Computed values

Task: estimate the r2SCAN meta-GGA result for RbCsI2Se6 (Pm).
Answer: formation energy from the elements -0.54 eV/atom

Q: What does r2SCAN meta-GGA give for orthorhombic inverse perovskite Sr3SiO?
A: The lattice parameter a is 7.153 angstrom, the lattice constant b is 10.11 angstrom, the c-axis length is 7.131 angstrom, the density is 3.954 g cm⁻³, the average nearest-neighbor distance is 2.688 angstrom and the shortest center-to-vertex distance in the Sr coordination polyhedron is 2.562 angstrom.
In experiments on it, a = 7.12, b = 10.07, c = 7.12 Å (powder X-ray diffraction, on the paper's own axes).

Task: estimate the DFT-LDA result for Zr2AlN (R3m).
Answer: DOS near EF (about ±0.2 eV) 0.432 states/eV per atom and average Fermi velocity 4.117 10⁵ m/s

Q: What does PET-OMat-S (machine-learned potential) give for CaAgAl4Ge2 (#166)?
A: The G_Hill is 30.09 GPa, the E_Hill is 77.60 GPa, the stiffness matrix element C11 is 104.7 GPa, the stiffness matrix element C12 is 46.63 GPa, the stiffness matrix element C13 is 38.43 GPa and the stiffness matrix element C33 is 98.18 GPa.

Q: What does PET-OMat-S (machine-learned potential) give for Nb6IrPd (#139)?
A: The stiffness matrix element C44 is 48.85 GPa, the Poisson's ratio (Voigt–Reuss–Hill average) is 0.383, the longitudinal sound speed in the polycrystalline material is 5.002 km/s, the aggregate shear-wave velocity VS is 2.176 km/s and the θD from elastic constants is 282.0 K.

Task: estimate the r2SCAN meta-GGA result for K4HF3 (#221).
Answer: energy above hull (E_hull) 6 meV atom⁻¹, atomization energy per atom 3.31 eV/atom and density 2.29 g cm⁻³

Task: estimate the HISS result for TiCuZn (#99).
Answer: DOS near EF (about ±0.2 eV) 0.564 states/eV per atom

Q: What does r2SCAN+rVV10 give for MnTa2S5 (#63) (remark: elastically unstable)?
A: The elastic constant C11 is 146 GPa, the elastic constant C12 is 9.3 GPa, the elastic constant C13 is 22.1 GPa, the elastic constant C22 is 32.3 GPa, the elastic constant C23 is 16.4 GPa and the elastic constant C33 is 136 GPa.

Q: What does r2SCAN+U give for CaLaBiFeO6 (Pc)?
A: The mean onsite force constant of the calcium atoms is 99 N/m, the mean onsite force constant of the lanthanum atoms is 166 N/m, the mean onsite force constant of the bismuth atoms is 291 N/m, the mean onsite force constant of the iron atoms is 202 N/m and the mean onsite force constant of the oxygen atoms is 118 N/m.

Task: estimate the r2SCAN meta-GGA result for AgAl3 (#13).
Answer: ρλ figure of merit along the worst transport axis 8.86 ×10⁻¹⁶ Ω m²

Task: estimate the r2SCAN meta-GGA result for pseudobrookite Sc2TiO5 ((001) biaxial strain, ε = +2.4%) (remark: doubtful).
Answer: orientationally averaged effective hole mass (harmonic average) 1.499 m0

Q: What does r2SCAN meta-GGA give for LuAlO3 (#63)?
A: The energy above hull (E_hull) is 112 meV atom⁻¹, the atomization energy per atom is 6.79 eV/atom and the density is 6.87 g cm⁻³.
When LuAlO3 (perovskite, Pnma) is measured, the density is 8.34 g/cm³ (single crystal).